trigonal N3 Nb1 Ti1 Zr1 [P3m1, No. 156] / revTPSS (remark: doubtful: it includes the strain energy of another functional's geometry) / heat of formation: -1.51 eV per atom
orthorhombic Pb5 Se7 Sn2 [Immm, No. 71], Immm order with 43% unlike pairs / BLYP (remark: doubtful: it includes the strain energy of another functional's geometry) / heat of formation: -0.58 eV per atom
Sc6GeSb2Te3 [C2/m] / DFT (r2SCAN) / heat of formation: -1.23 eV per atom
tetragonal Co5 Ga2 Mn1 [I4/mmm, No. 139] / DFT (r2SCAN) (remark: doubtful: it includes the strain energy of another functional's geometry) / heat of formation: -0.14 eV per atom
orthorhombic Mg6 Sn6 Sr1 [Immm, No. 71] / DFT (r2SCAN) / heat of formation: -0.20 eV per atom
rhombohedral Ba6 O15 Rh5 [R32, No. 155] / DFT (r2SCAN) / heat of formation: -1.98 eV per atom
trigonal ordered Al0.25In0.375Ga0.375N [P3m1, No. 156] / DFT-LDA (remark: doubtful: it includes the strain energy of another functional's geometry) / heat of formation: -0.73 eV per atom
Sc2MgPd4Sn [R-3m] / DFT (r2SCAN) / heat of formation: -0.87 eV per atom
PbS [Pnma] / HSE06+D3 / heat of formation: -0.59 eV per atom [observed: PbS (Fm-3m): formation enthalpy = -100.4 kJ/mol (298 K)]
trigonal As1 S2 Y3 [P-3m1, No. 164] / DFT-LDA / heat of formation: -2.07 eV per atom
monoclinic Cs2 Hg3 I8 [Cm, No. 8] / DFT (r2SCAN) / heat of formation: -0.83 eV per atom
tetragonal Au2 Ru1 Ti1 [P4/mmm, No. 123] / DFT (r2SCAN) / heat of formation: -0.28 eV per atom
Zn4Si2O7(OH)2·H2O [Imm2] / HSEsol / heat of formation: -1.89 eV per atom [observed: formation enthalpy = -2.003 eV/atom (298.15 K, melt solution calorimetry)]
tetragonal La3 Pt4 Sc1 [P4/mmm, No. 123] / DFT (r2SCAN) / heat of formation: -1.15 eV per atom
triclinic Co3 La4 O12 Ru1 [P-1, No. 2] / r2SCAN+U / heat of formation: -2.60 eV per atom
O3-NaCoO2 [R-3m, No. 166] / DFT (r2SCAN) / heat of formation: -1.59 eV per atom